crystal, symmetry, system, method, average volume per atom [Å³/atom], experiment
C6H4BrNO3, P21/c, 1 GPa, rVV10, 11.0, "C6H4BrNO3 (P21/c) at ambient pressure: volume = 12.58 Å³/atom (293 K, diffraction)"
AgHg2PaI6, P-3m1, -, r²SCAN+rVV10, 40.1, -